Simulation summary

We ran r2SCAN+rVV10 shifted to the HSE06 gap on anti-Ruddlesden-Popper Ca4Sb2O (space group I4/mmm) and found that its calculated onset–gap separation (E$_{onset}$ − E$_{gap}$) is 0.30 eV, its direct optical absorption onset E$_{onset}$ at 10 μm⁻¹ is 2.41 eV, its linear absorption coefficient (direct transitions, 589 nm) is 5.0 per μm and its limiting efficiency of a 0.5-micrometre-thick solar cell based on the direct absorption spectrum is 20.8 %.
When Sb(0001) in contact with Pt-terminated PtCoO$_2$(0001) (delafossite structure) is calculated with r2SCAN+rVV10 (remark: this method failed its lab check), the work of separation is 3.14 J/m2, the work of adhesion (capped at twice the metal surface energy) is 0.60 J/m2 and the equilibrium wetting angle θ$_{eq}$ is 0 °.
When FeCaBaF$_7$ (space group P2/c) is calculated with r2SCAN+U shifted to the HSE06 gap, the refractive index for 589 nm light polarised at an angle of 26° to the a-axis is 1.54, the refractive index along the b axis at 589 nm is 1.54 and the index of refraction at 589 nm for light polarized 12° from the c-axis is 1.56.
When a RbI(100) [Fm$\bar{3}$m]/BN(0001) [P6$_3$/mmc] heterostructure is calculated with r2SCAN+rVV10 with HSE06 band edges, the valence band offset E$_v$(RbI) − E$_v$(BN) is 0.97 eV and the conduction band offset E$_c$(RbI) − E$_c$(BN) is 0.06 eV.
When Fe-langasite TaFe$_3$Ba$_3$Si$_2$O$_{14}$ is calculated with r2SCAN+U, the Ba RMS displacement per axis at 0 K is 0.037 Å, the Fe RMS displacement per axis at 0 K is 0.041 Å, the Ta RMS displacement per axis at 0 K is 0.031 Å, the Si RMS displacement per axis at 0 K is 0.043 Å and the O RMS displacement per axis at 0 K is 0.061 Å.
When PdSi(111) [Pnma] on CaO(100) [Fm$\bar{3}$m], coincidence cell 2 is calculated with r2SCAN+rVV10, the shortest nearest-neighbor distance across the interface is 1.74 Å and the interface dipole Δ is 3.22 eV.
When strontium nickel tungstate (space group I4/m) (uniaxial strain ε = +1% along [001]) is calculated with DFT (PBEsol) (remark: doubtful), the hole effective mass (harmonic mean over directions) is 0.771 m0.
When the 2D heterostructure HgI$_2$/PtSTe is calculated with r2SCAN+rVV10 with HSE06 band edges (remark: this method failed a lab check: barrier for holes), the valence band offset E$_v$(PtSTe) − E$_v$(HgI$_2$) is 1.39 eV.
We ran r2SCAN+U on NiBa$_2$TeO$_6$ (space group Fm$\bar{3}$m) and found that its incompressibility is 135 GPa. In experiments on NiBa2TeO6 (12-layer polytype, R-3m), the bulk modulus is 102 GPa (powder, synchrotron XRD in diamond anvil cell).
We ran r2SCAN+rVV10 on KGe3As3 (space group Pnma) and found that its K RMS displacement per axis at 298 K is 0.168 Å, its Ge RMS displacement per axis at 298 K is 0.114 Å and its As RMS displacement per axis at 298 K is 0.112 Å.
When a-GeTeSe (atomic ratio Ge:Te:Se = 28:37:35) is calculated with r2SCAN meta-GGA (remark: a learned potential made the glass), the static dielectric constant is 13.675.
We ran r2SCAN meta-GGA on Li2CdPb (space group Fm-3m) and found that its calculated fundamental gap including spin–orbit effects is 0.00 eV.
When Nb3CrGa2C2 (space group P3m1) is calculated with r2SCAN meta-GGA, the free-carrier plasma energy without interband screening is 3.20 eV, the smallest principal Drude plasma energy ħω_p is 1.66 eV, the lowest bulk plasmon energy is 19.76 eV, the α$_s$ (opaque sample) is 46 %, the VLT (10 nm film) is 23 % and the spectral width of the indefinite-permittivity range is 0.00 eV.
When PdFeCo$_2$Se$_6$ (space group R3) is calculated with r2SCAN + SOC, the Fe orbital moment for magnetization along the c axis is 0.079 μ_B and the m$_{orb}$(Fe) for M ∥ a is 0.061 μ_B.
When CaSnS$_3$O$_{12}$ (space group R3c) is calculated with r2SCAN meta-GGA, the max. polar LO freq. is 1325 cm⁻¹.
When LiPd$_2$Sc (space group Fm$\bar{3}$m) (in the ScPd$_2$Pb lattice) is calculated with DFT (PBEsol), the density of electronic states g(E) within roughly 0.2 eV on either side of the Fermi level is 0.515 states/eV per atom and the average electron speed at the Fermi level is 5.358 10⁵ m/s.